First-principles data

At the DFT (r2SCAN) level, MgRu3Si2 (P4/mmm, #123) (remark: metallic, and in good metals electrons carry most of the heat) shows a Pugh's ductility index (B/G) of 1.94, a longitudinal elastic wave velocity (v_l) of 6.45 km s⁻¹, a v_t of 3.57 km s⁻¹, an average speed of sound of 3.97 km s⁻¹, a Debye temperature of 501 K and a lower limit of lattice thermal conductivity of 1.4 W/m-K.
At the DFT (r2SCAN) level, V2WMo3 (Cmmm) (remark: metallic, and in good metals electrons carry most of the heat) shows a Pugh's ductility index (B/G) of 2.42, a longitudinal elastic wave velocity (v_l) of 6.10 km s⁻¹, a v_t of 3.15 km s⁻¹, an average speed of sound of 3.52 km s⁻¹, a Debye temperature of 427 K and a lower limit of lattice thermal conductivity of 1.1 W/m-K.
At the DFT (r2SCAN) level, Y2Sc2Si2O (I4/mmm) (remark: metallic, and in good metals electrons carry most of the heat) shows a Pugh's ductility index (B/G) of 1.50, a longitudinal elastic wave velocity (v_l) of 6.76 km s⁻¹, a v_t of 4.02 km s⁻¹, an average speed of sound of 4.45 km s⁻¹, a Debye temperature of 492 K and a lower limit of lattice thermal conductivity of 1.1 W/m-K.
According to r2SCAN+rVV10, La4As2N2Se (C2/m) has a Pugh's ductility index (B/G) of 1.62, a longitudinal elastic wave velocity (v_l) of 3.89 km s⁻¹, a v_t of 2.26 km s⁻¹, an average speed of sound of 2.51 km s⁻¹, a Debye temperature of 248 K and a lower limit of lattice thermal conductivity of 0.52 W/m-K.
According to r2SCAN+rVV10, ordered AgInSe1.5S0.5 (C2, #5) has a Pugh's ductility index (B/G) of 2.82, a longitudinal elastic wave velocity (v_l) of 3.10 km s⁻¹, a v_t of 1.52 km s⁻¹, an average speed of sound of 1.71 km s⁻¹, a Debye temperature of 171 K and a lower limit of lattice thermal conductivity of 0.39 W/m-K.
At the r2SCAN+rVV10 level, Ag2CdSiTe2Se2 (C2) shows a Pugh's ductility index (B/G) of 3.31, a longitudinal elastic wave velocity (v_l) of 3.34 km s⁻¹, a v_t of 1.55 km s⁻¹, an average speed of sound of 1.74 km s⁻¹, a Debye temperature of 171 K and a lower limit of lattice thermal conductivity of 0.39 W/m-K.
At the r2SCAN+rVV10 level, C10H14INO3 (P-1, #2) shows a Pugh's ductility index (B/G) of 2.31, a longitudinal elastic wave velocity (v_l) of 3.11 km s⁻¹, a v_t of 1.63 km s⁻¹, an average speed of sound of 1.82 km s⁻¹, a Debye temperature of 256 K and a lower limit of lattice thermal conductivity of 0.79 W/m-K.
According to DFT (r2SCAN), Ca2Y2Pd3 (R-3m, #166) (remark: metallic, and in good metals electrons carry most of the heat) has a Pugh's ductility index (B/G) of 2.47, a longitudinal elastic wave velocity (v_l) of 3.82 km s⁻¹, a v_t of 1.96 km s⁻¹, an average speed of sound of 2.19 km s⁻¹, a Debye temperature of 225 K and a lower limit of lattice thermal conductivity of 0.51 W/m-K.
According to DFT (r2SCAN), MoIr5 (Cmmm, #65) (remark: metallic, and in good metals electrons carry most of the heat) has a Pugh's ductility index (B/G) of 1.63, a longitudinal elastic wave velocity (v_l) of 5.68 km s⁻¹, a v_t of 3.30 km s⁻¹, an average speed of sound of 3.66 km s⁻¹, a Debye temperature of 448 K and a lower limit of lattice thermal conductivity of 1.2 W/m-K.
According to DFT (r2SCAN), Cr3GaC2 (P63/mmc, #194) (remark: metallic, and in good metals electrons carry most of the heat) has a Pugh's ductility index (B/G) of 2.27, a longitudinal elastic wave velocity (v_l) of 6.12 km s⁻¹, a v_t of 3.22 km s⁻¹, an average speed of sound of 3.60 km s⁻¹, a Debye temperature of 484 K and a lower limit of lattice thermal conductivity of 1.4 W/m-K.
At the r2SCAN+rVV10 level, C18H24Au2Cl2N8P2 (P-1, #2) shows a Pugh's ductility index (B/G) of 3.72, a longitudinal elastic wave velocity (v_l) of 2.64 km s⁻¹, a v_t of 1.18 km s⁻¹, an average speed of sound of 1.33 km s⁻¹, a Debye temperature of 178 K and a lower limit of lattice thermal conductivity of 0.57 W/m-K.
According to r2SCAN+rVV10, Sr6Bi3P (P21/c, #14) has a Pugh's ductility index (B/G) of 2.19, a longitudinal elastic wave velocity (v_l) of 3.12 km s⁻¹, a v_t of 1.66 km s⁻¹, an average speed of sound of 1.86 km s⁻¹, a Debye temperature of 162 K and a lower limit of lattice thermal conductivity of 0.31 W/m-K.
According to r2SCAN+U, BaNi2V2O8 (R-3) has a Pugh's ductility index (B/G) of 1.68, a longitudinal elastic wave velocity (v_l) of 5.29 km s⁻¹, a v_t of 3.04 km s⁻¹, an average speed of sound of 3.38 km s⁻¹, a Debye temperature of 432 K and a lower limit of lattice thermal conductivity of 1.2 W/m-K.
At the DFT (r2SCAN) level, Ca3Zn3Al (C2/m, #12) (remark: metallic, and in good metals electrons carry most of the heat) shows a Pugh's ductility index (B/G) of 1.94, a longitudinal elastic wave velocity (v_l) of 4.59 km s⁻¹, a v_t of 2.54 km s⁻¹, an average speed of sound of 2.83 km s⁻¹, a Debye temperature of 291 K and a lower limit of lattice thermal conductivity of 0.64 W/m-K.
At the r2SCAN+rVV10 level, NiIrTe4 (P2/m, #10) (remark: metallic, and in good metals electrons carry most of the heat) shows a Pugh's ductility index (B/G) of 1.94, a longitudinal elastic wave velocity (v_l) of 3.30 km s⁻¹, a v_t of 1.82 km s⁻¹, an average speed of sound of 2.03 km s⁻¹, a Debye temperature of 211 K and a lower limit of lattice thermal conductivity of 0.47 W/m-K.
At the DFT (r2SCAN) level, M'-YTaO4 (P2/c, #13) shows a Pugh's ductility index (B/G) of 2.05, a longitudinal elastic wave velocity (v_l) of 5.86 km s⁻¹, a v_t of 3.18 km s⁻¹, an average speed of sound of 3.55 km s⁻¹, a Debye temperature of 459 K and a lower limit of lattice thermal conductivity of 1.3 W/m-K. In the lab, YTaO4 (C2/c) shows a mean speed of sound of 2.948 km/s (polycrystal, ultrasonic pulse echo).
At the r2SCAN+U level, NiCr3P6Te2O24 (P1, #1) shows a Pugh's ductility index (B/G) of 1.21, a longitudinal elastic wave velocity (v_l) of 5.63 km s⁻¹, a v_t of 3.53 km s⁻¹, an average speed of sound of 3.89 km s⁻¹, a Debye temperature of 499 K and a lower limit of lattice thermal conductivity of 1.3 W/m-K.
At the DFT (r2SCAN) level, Sr3RhTi2O9 (P-3m1) shows a Pugh's ductility index (B/G) of 1.80, a longitudinal elastic wave velocity (v_l) of 7.65 km s⁻¹, a v_t of 4.32 km s⁻¹, an average speed of sound of 4.81 km s⁻¹, a Debye temperature of 626 K and a lower limit of lattice thermal conductivity of 1.7 W/m-K.
According to DFT (r2SCAN), ZrAu6In (C2/m) (remark: metallic, and in good metals electrons carry most of the heat) has a Pugh's ductility index (B/G) of 4.83, a longitudinal elastic wave velocity (v_l) of 3.35 km s⁻¹, a v_t of 1.35 km s⁻¹, an average speed of sound of 1.53 km s⁻¹, a Debye temperature of 173 K and a lower limit of lattice thermal conductivity of 0.48 W/m-K.
At the DFT (r2SCAN) level, CrHfN2 (I41/amd, #141) (remark: metallic, and in good metals electrons carry most of the heat) shows a Pugh's ductility index (B/G) of 1.49, a longitudinal elastic wave velocity (v_l) of 6.65 km s⁻¹, a v_t of 3.95 km s⁻¹, an average speed of sound of 4.38 km s⁻¹, a Debye temperature of 594 K and a lower limit of lattice thermal conductivity of 1.7 W/m-K.
At the r2SCAN+U level, BaSrCaFeO6 (F-43m, #216) (remark: metallic, and in good metals electrons carry most of the heat) shows a Pugh's ductility index (B/G) of 2.18, a longitudinal elastic wave velocity (v_l) of 6.15 km s⁻¹, a v_t of 3.28 km s⁻¹, an average speed of sound of 3.67 km s⁻¹, a Debye temperature of 458 K and a lower limit of lattice thermal conductivity of 1.2 W/m-K.
At the DFT (r2SCAN) level, CrRh5Ir2 (I4/mmm, #139) (remark: metallic, and in good metals electrons carry most of the heat) shows a Pugh's ductility index (B/G) of 1.60, a longitudinal elastic wave velocity (v_l) of 5.91 km s⁻¹, a v_t of 3.45 km s⁻¹, an average speed of sound of 3.83 km s⁻¹, a Debye temperature of 475 K and a lower limit of lattice thermal conductivity of 1.2 W/m-K.
At the DFT (r2SCAN) level, VPdPtAu (P4mm, #99) (remark: metallic, and in good metals electrons carry most of the heat) shows a Pugh's ductility index (B/G) of 3.06, a longitudinal elastic wave velocity (v_l) of 4.15 km s⁻¹, a v_t of 1.98 km s⁻¹, an average speed of sound of 2.23 km s⁻¹, a Debye temperature of 267 K and a lower limit of lattice thermal conductivity of 0.73 W/m-K.
According to r2SCAN+U, Mg4W2O9 (C2/c, #15) has a Pugh's ductility index (B/G) of 2.05, a longitudinal elastic wave velocity (v_l) of 6.42 km s⁻¹, a v_t of 3.49 km s⁻¹, an average speed of sound of 3.89 km s⁻¹, a Debye temperature of 526 K and a lower limit of lattice thermal conductivity of 1.5 W/m-K.